Simulation summary

1. rhombohedral Cs$_2$Mo$_{15}$S$_{19}$ [R-3c, no. 167]: r2SCAN Mo 4d PDOS at E$_F$ (states/eV/Mo atom) 0.63, S 3p PDOS at E$_F$ (states/eV/S atom) 0.22
2. Au4AgIn [C2/m], +1.6% uniaxial strain along [001]: SCAN DOS near E$_F$ (about ±0.2 eV) 0.308 states/eV per atom
3. Sc-terminated aluminium diboride-structured ScB$_2$(0001) covered by NiAl(110): r2SCAN+rVV10 separation work 3.31 J/m², adhesion work (no more than twice the surface energy of the metal) 3.31 J/m², Young contact angle θ$_Y$ 49 °, equilibrium interface separation d$_{eq}$ 2.43 Å
4. orthorhombic LaSbSn [Cmcm, no. 63]: r2SCAN+rVV10 electric field gradient (EFG) V$_{zz}$ at lanthanum nuclei 5.03 ×10²¹ V/m², lanthanum electric field gradient (EFG) asymmetry parameter 0.21, magnitude of the La quadrupole coupling constant 25.1 MHz, highest La NQR frequency 5.35 MHz, electric field gradient (EFG) V$_{zz}$ at tin nuclei -17.0 ×10²¹ V/m², tin electric field gradient (EFG) asymmetry parameter 0.01
5. trigonal AsO$_6$SrTa [P312, no. 149]: BLYP hole eff. mass (directional harmonic avg.) 6.668 m0
6. orthorhombic perovskite LaO$_3$Y, -2.4% biaxial strain in the (001) plane: r2SCAN a-axis lattice constant 5.943 Å, b 8.322 Å, lattice parameter c 6.007 Å, mass per unit volume 6.167 g/cm3, average distance from each atom to its closest neighbor 2.260 Å, smallest first-neighbour distance of yttrium 2.235 Å [experimental value: LaO3Y (Pnma): a = 6.086, b = 8.511, c = 5.89 Å (powder, diffraction, on the paper's own axes)]
7. tetragonal Ag$_3$AsSe$_4$ [I-42m, no. 121], CB electrons: r2SCAN + spin-orbit coupling (remark: The undoped crystal's own electrons and holes change the coefficient by 10 μV/K or more up to 10¹⁸ per cm³ at 300 K, up to 10¹⁹ at 600 K and up to 10²⁰ at 900 K, and the second set's often at heavier doping and lower temperature too. Those values hang on the gap, and on giving electrons and holes the same relaxation time. r2SCAN usually makes a gap too narrow. HSE06 gives these bands a gap of 0.56 eV) maximum S²σ/τ at 300 K 4.2 ×10¹⁰ W/(m K² s), maximum S²σ/τ at 600 K 14 ×10¹⁰ W/(m K² s), maximum S²σ/τ at 900 K 25 ×10¹⁰ W/(m K² s)
8. orthorhombic Nb$_3$O$_8$Sn [Pmmm, no. 47]: r2SCAN volume 11.9 A^3/atom
9. ZnGaAlSiN4 [Pc], (230) surface: r2SCAN surface energy per unit area 2.09 J/m²
10. Sc6PdIn2 [P-62m]: r2SCAN elastic stiffness constant C$_{11}$ 120 GPa, elastic stiffness constant C$_{12}$ 54.4 GPa, elastic stiffness constant C$_{13}$ 51.7 GPa, elastic stiffness constant C$_{33}$ 104 GPa, elastic stiffness constant C$_{44}$ 47.3 GPa
11. Ba(OH)2·H2O [Pmc21], electrons: HSE06 + spin-orbit coupling thermoelectric power (TEP) at 600 K with doping of 1e+18 per cubic centimetre -495 μV/K, thermoelectric power (TEP) at 600 K with doping of 1e+19 per cubic centimetre -300 μV/K, thermoelectric power (TEP) at 600 K with doping of 1e+20 per cubic centimetre -126 μV/K
12. Fm-3m Al(111) on P6/mmm La10Si8O3(10-10), fit 2: r2SCAN+rVV10 ideal work of separation (W$_{sep}$) 1.80 J/m², shortest interfacial contact distance 2.62 Å, contact potential difference Φ(film) − Φ(substrate) 1.11 eV
13. AgCuVO4 [I-4]: r2SCAN + spin-orbit coupling local orbital moment on Cu for spin quantisation along the c axis 0.085 Bohr magnetons, local orbital moment on Cu for spin quantisation along the a axis 0.030 Bohr magnetons
14. monoclinic MgO$_6$V$_2$ [C2/m, no. 12], -1.6% biaxial strain in the (010) plane: TM calculated E$_g$ 2.83 eV
15. orthorhombic Cu$_2$KS$_3$ [Cmcm, no. 63]: HSEsol volume 20.4 A^3/atom
16. orthorhombic IrLa$_2$ [Pnma, no. 62]: r2SCAN plasma energy ħω_p 2.21 eV, root mean square (RMS) electron velocity on the Fermi surface 3.04 ×10⁵ m/s, product of resistivity and mean free path 32.1 ×10⁻¹⁶ Ω m², minimum plasma frequency 2.17 eV, ω$_p$,max 2.24 eV, ρ$_{0λ}$ along the best axis 31.2 ×10⁻¹⁶ Ω m²